Simulation summary

NaZr2(PO4)3 (R-3c) by r2SCAN+rVV10 => magnetic moment 0.00 μ_B/atom
AcNaO2 (I41/amd) by r2SCAN meta-GGA => calculated density 6.41 g cm⁻³, signed distance to the hull of all other phases (positive above) -39 meV per atom, cohesive energy Ec 5.37 eV/atom
Cs2AgBiBr6 (Fm-3m) by HSE06 hybrid DFT => calculated energy gap 2.08 eV; vs experiment: band gap = 1.95 eV (double perovskite, single crystal, indirect)
CsCl-type ZnY by GGA-PBEsol => average volume per atom 21.8 Å3/atom; vs experiment: volume = 22.90 Å³/atom (diffraction)
MgCs3H5 (I4/mcm) by r2SCAN+rVV10 => calculated density 3.34 g cm⁻³, signed distance to the hull of all other phases (positive above) 1 meV per atom, cohesive energy Ec 2.11 eV/atom
Ar2SrMoF6 (Fm-3m) by r2SCAN+U (remark: the magnetic order is undecided) => magnetic moment 0.00 μ_B/atom
potassium tribromide (Pnma) by r2SCAN+rVV10 => average volume per atom 31.5 Å3/atom
Pt3Tl2S4 (R-3m) by r2SCAN+rVV10 => calculated density 8.51 g cm⁻³, signed distance to the hull of all other phases (positive above) 123 meV per atom, cohesive energy Ec 4.31 eV/atom
Fe3Tl5O7 (P1) by r2SCAN meta-GGA => energy by which FM order is favored over the best competing order -201 meV per magnetic atom
β1-AlCu3 (Fm-3m), external pressure of 5 GPa by GGA-PBEsol => average DOS within approximately ±0.2 eV of the Fermi level 0.264 states/eV per atom, average Fermi velocity 11.75 10⁵ m/s, direction-averaged ωp 9.244 eV, orientation-averaged ρλ product 6.931 10⁻¹⁶ Ω m²
lonsdaleite silicon by rSCAN => average volume per atom 20.1 Å3/atom; vs experiment: Si (Fd-3m): volume = 20.02 Å³/atom (298 K, diffraction)
MoHfC (P3m1) by GGA-PBEsol => average volume per atom 13.8 Å3/atom
InCuF6 (Pnn2) by r2SCAN meta-GGA => enthalpy of formation -2.20 eV/atom
Rh4B (Pm-3m) by GGA-PBE => maximum local magnetic moment 0.26 μ_B, Js 0.17 T, magnitude of the spin polarisation P at the Fermi energy 2 %, energy by which FM order is favored over the best competing order 1 meV per magnetic atom
AlMnAu2 (Fm-3m) by r2SCAN meta-GGA => calculated density 12.25 g cm⁻³, signed distance to the hull of all other phases (positive above) 16 meV per atom, cohesive energy Ec 3.78 eV/atom, DOS at the Fermi level 0.36 per eV per atom
HfPbF8 (I-4m2) by r2SCAN+rVV10 => calculated density 7.28 g cm⁻³, signed distance to the hull of all other phases (positive above) 23 meV per atom, cohesive energy Ec 4.78 eV/atom